Simulation summary

Formula & Symmetry & System & Method & Remark & Result & experimental value \\
\hline
KSnBrF$_{2}$ & P2$_{1}$/m & - & DFT-HSE06 & - & computed smallest direct gap 4.66 eV; computed band gap including spin-orbit coupling 4.49 eV; computed lowest direct energy gap with spin–orbit effects 4.61 eV & - \\
(100) rubidium polyphosphate surface & P2$_{1}$/c & film thickness 11.9 Å & DFT-PBEsol & - & computed band gap 5.03 eV & - \\
chalcopyrite AgAlS2 & I-42d & - & DFT-r2SCAN & - & average volume per atom 21.2 Å3/atom & volume = 20.80 Å³/atom (diffraction) \\
amorphous Zr$_{0.53}$B$_{0.25}$Mo$_{0.22}$ & - & - & DFT-r2SCAN & a learned potential made the glass & mass density ρ$_{m}$ 6.944 g/cm^3; average coordination number 11.6; average bond length d$_{avg}$ 2.899 Å; formation energy -0.118 eV atom⁻¹ & - \\
CaAgAs & P-62m & - & HSE06 + spin-orbit coupling & - & intrinsic Seebeck coefficient along the a axis at 300 K 25 μV/K; intrinsic Seebeck coefficient along the a axis at 600 K -12 μV/K; intrinsic Seebeck coefficient along the a axis at 900 K -30 μV/K; intrinsic Seebeck coefficient along the c axis at 300 K 18 μV/K; intrinsic Seebeck coefficient along the c axis at 600 K 36 μV/K; intrinsic Seebeck coefficient along the c axis at 900 K 49 μV/K & - \\
C2H10F10N2Np2 & C2/c & (110) surface, ending in half a plane of F over F, from the bulk band edges & r2SCAN+rVV10 & - & surface ionization energy 7.26 eV & - \\
SrPdAl5 & P4/mmm & - & DFT-r2SCAN & - & partial DOS of Sr 4d states at E$_{F}$ per eV and Sr atom 0.32; partial DOS of Pd 4d states at E$_{F}$ per eV and Pd atom 0.12; partial DOS of Al 3p states at E$_{F}$ per eV and Al atom 0.22 & - \\
tin antimonide (Sn$_{2}$Sb) & I4/mmm & - & r2SCAN+rVV10 & - & ratio of absorption cross-section to particle volume for a small sphere suspended in water at wavelengths of 400 to 700 nm 4.7 μm²/μm³; ratio of absorption cross-section to particle volume for a small sphere suspended in water at wavelengths of 700 to 1350 nm 1.8 μm²/μm³ & - \\
amorphous Ta2O5 on 4H-SiC & - & - & DFT-r2SCAN & a learned potential made the glass & gate dielectric density 6.855 g/cm^3; insulator ε$_{∞}$ 3.909 & - \\
GaPSiS & P3m1 & - & rev-vdW-DF2 & - & directionally averaged hole effective mass (harmonic mean) 0.352 m0; Hill shear modulus 24.17 GPa; VRH-averaged elastic modulus E 59.56 GPa; single-crystal elastic constant C11 137.9 GPa; single-crystal elastic constant C12 29.25 GPa & - \\
Au$_{2}$ZnSiSe$_{2}$S$_{2}$ & C2 & - & DFT-r2SCAN & doubtful: this method may have relaxed the cell to another structure than the given one & minimum optical phonon frequency ω$_{min}$ at the Γ point (imaginary modes negative) 14.45 cm⁻¹; mean clamped-ion dielectric constant 7.250 & - \\
K$_{2}$Sn$_{2}$Se$_{5}$S & P1 & - & mBJ & - & computed band gap 1.73 eV & - \\